DFT results

ZrW2Mo5 (I4/mmm) | HSE (remark: without LO-TO splitting) | highest phonon wavenumber at q = 0 (without LO–TO splitting) 275 cm^-1
Eu2SiO3Cl2 (I4/m, tetragonal) | r²SCAN (remark: without LO-TO splitting) | highest phonon wavenumber at q = 0 (without LO–TO splitting) 1052 cm^-1
AgZnSc4Mg4 (Cmmm, orthorhombic) | r²SCAN (remark: without LO-TO splitting) | highest phonon wavenumber at q = 0 (without LO–TO splitting) 263 cm^-1
PbSWO6 (P3) | r²SCAN (remark: without LO-TO splitting) | highest phonon wavenumber at q = 0 (without LO–TO splitting) 1005 cm^-1
GaGd3O (Pm-3m, cubic), [001] axis strained uniaxially by -2.4% | GGA-PBEsol (remark: not the ground state; without LO-TO splitting) | highest phonon wavenumber at q = 0 (without LO–TO splitting) 471 cm^-1
VZr3C4 (Cmmm, orthorhombic) | GGA-PBEsol (remark: without LO-TO splitting) | highest phonon wavenumber at q = 0 (without LO–TO splitting) 729 cm^-1
YCuSTe (P21/c) | GGA-PBEsol (remark: without LO-TO splitting) | highest phonon wavenumber at q = 0 (without LO–TO splitting) 308 cm^-1
BaN6 (P21/m, monoclinic) | r²SCAN (remark: without LO-TO splitting) | highest phonon wavenumber at q = 0 (without LO–TO splitting) 2197 cm^-1
In3GaAs4 (Pmn21, orthorhombic) | PET-OMAD-S (machine-learned potential) (remark: without LO-TO splitting) | highest phonon wavenumber at q = 0 (without LO–TO splitting) 239 cm^-1
Zr4AgCu (P4/mmm) | EAM (force field) (remark: doubtful: it relaxed to a cell whose proportions differ from the given one's by over 8%; without LO-TO splitting) | highest phonon wavenumber at q = 0 (without LO–TO splitting) 205 cm^-1
InAgPdBa (R3m, rhombohedral) | MACE-MPA-0 (machine-learned potential) (remark: without LO-TO splitting) | highest phonon wavenumber at q = 0 (without LO–TO splitting) 147 cm^-1
AlN | PET-OMat-S (machine-learned potential) (remark: without LO-TO splitting) | highest phonon wavenumber at q = 0 (without LO–TO splitting) 708 cm^-1 [observed: AlN (F-43m): highest zone-centre phonon = 646 cm⁻¹ (film, infrared spectroscopic ellipsometry)]
SnAg3NaSe4 (P-43m, cubic) | GGA-PBEsol (remark: without LO-TO splitting) | highest phonon wavenumber at q = 0 (without LO–TO splitting) 224 cm^-1
rhombohedral S (R-3, rhombohedral) | rev-vdW-DF2 (remark: without LO-TO splitting) | highest phonon wavenumber at q = 0 (without LO–TO splitting) 439 cm^-1 [observed: highest zone-centre phonon = 471 cm⁻¹ (183 K, Raman)]
RuO4 (C2/c, monoclinic), at 3 GPa | BEEF-vdW (remark: without LO-TO splitting) | highest phonon wavenumber at q = 0 (without LO–TO splitting) 951 cm^-1
BaAl2O4 (I41/a) | r²SCAN+D3(BJ)-ATM (remark: without LO-TO splitting) | highest phonon wavenumber at q = 0 (without LO–TO splitting) 729 cm^-1